DFT results

- Eu3BiSb5 in P2_1/m, No. 11: PBE+U net magnetization 2.33 Bohr magnetons per atom
- SrHg2 in I4/mmm: DFT-r2SCAN mean atomic volume 28.1 Å³ per atom; vs experiment: SrHg2 (P6/mmm): volume = 27.13 Å³/atom (diffraction)
- ScAlN2 in P4/nmm, +0.8% biaxial strain in the (001) plane: DFT-PBEsol mean atomic volume 10.0 Å³ per atom
- TiNbN2 in P-6m2, on the lattice of TiMoN2: DFT-PBEsol ab-plane electron-phonon resistivity at 300 K 22.55 μΩ cm, 300 K lattice-scattering resistivity along c 41.24 μΩ cm, λ 0.374, 300 K electron mean free path 5.018 nm
- NaLaS2 in C2: DFT-r2SCAN mass density 3.69 g/cm3, decomposition energy (negative if stable) -57 meV per atom, atomisation energy per atom 4.86 eV atom⁻¹
- Nb2AsP in Imm2, No. 44: DFT (LDA) (remark: doubtful) DOS near EF (about ±0.2 eV) 0.175 states/eV per atom, average vF 3.106 10⁵ m/s
- Na2HgO2 in I4/mmm, No. 139: DFT-HSE06 computed band gap 3.07 eV
- Ta5Mo2Re in P4mm, No. 99: DFT-PBEsol minimum eigenvalue of the electron-phonon resistivity tensor ρe-ph at 300 K 6.78 μΩ cm, ρ_max/ρ_min over crystal directions 2.23, 300 K nanowire resistivity for a square cross section 8 nm on a side 15.0 μΩ cm